Task: estimate the DFT (r2SCAN) result for AlFe$_{2}$Zr in Fm$\bar{3}$m.
Answer: total magnetic moment per atom 0.00 μB/atom

Q: What does DFT (r2SCAN) give for Mg$_{2}$Pt$_{8}$Sb in P4/mmm?
A: The lightness in the CIE L*a*b* color space is 86, the a* value is 1, the b* coordinate in CIELAB colour space is 2 and the C*$_{ab}$ is 2.

Q: What does DFT (r2SCAN) give for Cr2OSe in P21/m?
A: The Curie-Weiss temperature θ$_{CW}$ is -370 K.

Q: What does hybrid DFT (HSE06) give for the (100) surface of RhCo2Pt in I-4m2 (7.4 Å film)?
A: The computed E$_{g}$ is 0.00 eV.

Task: estimate the an estimate of Ce³⁺'s light (PBEsol ΔSCF and a learned potential's force constants, scaled to measurement) result for AlBaGa$_{2}$LiN$_{4}$ in I4/m.
Answer: estimated E$_{em}$ (Ce³⁺, 5d→4f) 1.98 eV

Q: What does SevenNet-l3i5 (machine-learned potential) give for GaIr$_{3}$ in P4/mmm?
A: The frequency of the lowest Γ-point optical mode (negative values denote imaginary frequencies) is 75.65 cm-1.

Task: estimate the DFT (r2SCAN) result for AlCsH$_{6}$NaRb in F$\bar{4}$3m.
Answer: CBM effective mass 0.40 m_0

Task: estimate the MACE-MPA-0 (machine-learned potential) result for CaCoH$_{6}$Li in F$\bar{4}$3m.
Answer: polycrystalline shear modulus in the Voigt-Reuss-Hill approximation 28.68 GPa, Hill Young's modulus E$_{H}$ 72.55 GPa, C$_{11}$ 99.43 GPa, C$_{12}$ 27.45 GPa, C$_{44}$ 24.62 GPa and Voigt-Reuss-Hill Poisson ratio ν$_{VRH}$ 0.265

Task: estimate the r2SCAN shifted to the HSE06 gap result for K(HF)(H2PO4) in P21/c.
Answer: long-wavelength limit of the optical refractive index n$_{∞}$ 1.48, electronic part of the relative permittivity (ε$_{el}$) 2.19, RI at 589 nm 1.49, zero-frequency electronic birefringence Δn(0) 0.050, birefringence at a wavelength of 589 nm 0.051 and Abbe number 94

Task: estimate the DFT (r2SCAN) result for Sc3Hf2Sb3 in P63/mcm.
Answer: crystallographic density D$_{x}$ 7.93 g/cc, decomposition energy ΔE$_{d}$ (compound minus competing phases) 42 meV atom⁻¹, cohesive energy 4.87 eV/atom and DOS(E$_{F}$) 0.49 per eV per atom

Task: estimate the vdW-DF-C09 result for Zn7Se5Te2 in R3m.
Answer: computed largest energy gap near the Fermi level 0.580 eV and computed HOMO-LUMO gap 0.580 eV

Q: What does DFT (r2SCAN) give for AgAuCaSc in P4mm?
A: The real part of the relative permittivity at 633 nm is -5.8 and the dielectric loss factor ε″ at 633 nm wavelength is 8.9.